| Element | Ionization potential (eV) |
|---|---|
| holmium | 6.02 |
| erbium | 6.11 |
| thulium | 6.18 |
| ytterbium | 6.25 |